MgMn6Sn6 in P6/mmm; DFT (r2SCAN); maximum local moment m_max 3.68 μ_B; μ_0M 0.00 T; unsigned degree of spin polarisation at E_F 0.00 %; energy change from FM to the most stable non-FM ordering -34 meV per magnetic atom [experimental value: ordered moment = 2.32 μB (powder, for Mn, 2 K, neutron diffraction)]